With r2SCAN+rVV10, we obtain for TaAs2 (20-1) [C2/m]/NbAs2 (10-1) [C2/m], fit 4 an interface separation energy of 1.40 J/m², a shortest distance across the interface of 2.43 angstrom and a work function difference (TaAs2 minus NbAs2) of 0.0351 eV.

Calculations on Pb-site Ga in orthorhombic PbB4O7 (lead tetraborate) (Pmn21, no. 31) (on 1 of 4 sublattice sites) with DFT-LDA yield a net μ_spin per cell of 1 μ_B and a highest spin magnetic moment among all atomic sites of 0.777 μ_B.

Calculations on isokite (CaMg(PO4)F) (T = 300 K) with r²SCAN yield a frequency at 50% cumulative lattice thermal conductivity of 137 cm^-1 and a frequency at 90% cumulative lattice thermal conductivity of 448 cm^-1.

With r2SCAN+rVV10, we obtain for triclinic C8H9FN6O (P-1, no. 2) a VB1–VB2 splitting of 0.16 eV.

With r²SCAN, we obtain for the (101) surface plane of tetragonal Ag2MgGeS4 (I-4, no. 82) a surface energy γ of 0.46 J/m².

Calculations on tetragonal K2CeReO6 (P4mm, no. 99) with r2SCAN+U yield a conduction-band effective mass of 2.20 m₀.

Calculations on trigonal Rb2LuScS4 (P-3m1, no. 164) with r2SCAN+rVV10 yield an effective hole mass parallel to the ab plane of 0.60 m₀.

Calculations on rhombohedral BiMgO3 (R3, no. 146) with r²SCAN yield an E_hull of 76 meV/atom, a cohesive energy E_c of 4.28 eV/atom, a mass density of 7.41 g/cc and a formation energy per atom including spin-orbit coupling of -1.682 eV/atom.

Calculations on orthorhombic LaWN3 (lanthanum tungsten nitride) (Ama2, no. 40) with HSE yield a computed E_g (direct) of 2.32 eV, a computed band gap with SOC of 2.32 eV and a computed min. direct gap (incl. SOC) of 2.32 eV. In experiments on LaWN3 (R3c), the smallest direct gap is 2.2 eV (powder) and the band gap is 1.2 eV (powder).

Calculations on rhombohedral K2Zr3OF12 (R-3m, no. 166) with r²SCAN yield an elastic stiffness constant C11 of 171 GPa, an elastic stiffness constant C12 of 64.0 GPa, an elastic stiffness constant C13 of 24.7 GPa, an elastic stiffness constant C33 of 71.1 GPa, an elastic stiffness constant C44 of 25.5 GPa and an elastic stiffness constant C14 of -2.5 GPa.

Calculations on orthorhombic KSnH (Ama2, no. 40) (-3% biaxial strain parallel to (001), zero out-of-plane strain) with r²SCAN yield a lowest Γ-point phonon frequency excluding acoustic modes (imaginary reported as negative) of 33.11 cm^-1.

Calculations on La2AgAu3Sn4 (P-4m2) with r²SCAN yield a gold 5d occupation number per atom of 9.6, a centre of gravity of the occupied Au 5d states with respect to the Fermi energy of -5.24 eV, a tin 5s occupation number per atom of 1.5, a centre of gravity of the occupied Sn 5s states with respect to the Fermi energy of -7.64 eV, a tin 5p occupation number per atom of 2.9 and a centre of gravity of the occupied Sn 5p states with respect to the Fermi energy of -3.19 eV.

Calculations on rhombohedral Fe6Si (R-3m, no. 166) with r²SCAN yield a shortest Fe–Fe distance of 2.43 angstrom and a d_NN(Fe–Si) of 2.47 angstrom.

With r²SCAN, we obtain for MnFe5 (P4/mmm) a shear modulus of elasticity of 49 GPa and a tensile modulus of 133 GPa.

With GGA-PBEsol, we obtain for a (11-20) thin film of BaMgAu2 (roughly 14 angstroms thick, using the ordered phase's crystallographic axes, outermost gold atoms replaced by palladium) an avg. NN distance r_NN of 2.839 angstrom, a vertical distance between the top and bottom atoms of 11.84 angstrom and a substituent–host nearest-neighbor distance in the film of 2.602 angstrom.

With r²SCAN, we obtain for rhombohedral AgTaO3 (silver tantalate) (R-3, no. 148) a VB1–VB2 splitting of 0.00 eV.

With r2SCAN+U+rVV10, we obtain for monoclinic V2OF7 (Pc, no. 7) a mass density of 3.62 g/cc.

With r²SCAN, we obtain for Y4Sc3 (I4/mmm) a magnetization M of 0.09 μ_B/atom.

With r2SCAN with spin–orbit coupling, we obtain for electrons in ceria (CeO2) (Fm-3m) (remark: The electrons are so heavy that they may hop rather than move in bands, which the calculation assumes) a maximum PF/τ at 300 K of 25 ×10¹⁰ W/(m K² s), a maximum PF/τ at 600 K of 23 ×10¹⁰ W/(m K² s) and a maximum PF/τ at 900 K of 20 ×10¹⁰ W/(m K² s).

With r²SCAN, we obtain for monoclinic La8Co3Pt2 (C2/m, no. 12) a lanthanum 5d occupation number per atom of 2.2, a centre of gravity of the occupied La 5d states with respect to the Fermi energy of -1.77 eV, a lanthanum 4f occupation number per atom of 0.2, a centre of gravity of the occupied La 4f states with respect to the Fermi energy of -1.66 eV, a cobalt 3d occupation number per atom of 8.0 and a centre of gravity of the occupied Co 3d states with respect to the Fermi energy of -1.56 eV.

With mBEEF, we obtain for hexagonal Hf2InN (P63/mmc, no. 194) a V/N of 16.3 Å^3/atom.

Calculations on Ba2PdPt3Al4 (P-4m2) with r²SCAN yield an elastic stiffness constant C11 of 124 GPa, an elastic stiffness constant C12 of 66.0 GPa, an elastic stiffness constant C13 of 71.9 GPa, an elastic stiffness constant C33 of 100 GPa, an elastic stiffness constant C44 of 33.5 GPa and an elastic stiffness constant C66 of 5.5 GPa.

Calculations on monoclinic SrBi2O4 (C2/m, no. 12) with r2SCAN+rVV10 yield a conduction-band effective mass of 0.49 m₀.

With HSE, we obtain for Zr-site La neighboring O-site N in HfZrO4 (HZO) (Pc, no. 7) (chemically ordered alloy) (remark: La_Zr–N_O(+4) has rearranged away from the named sites; La_Zr–N_O(+4) may not be converged) an E(2+/4+) - E_VBM of 1.29 eV and an E_CBM - E(2+/4+) of 4.29 eV.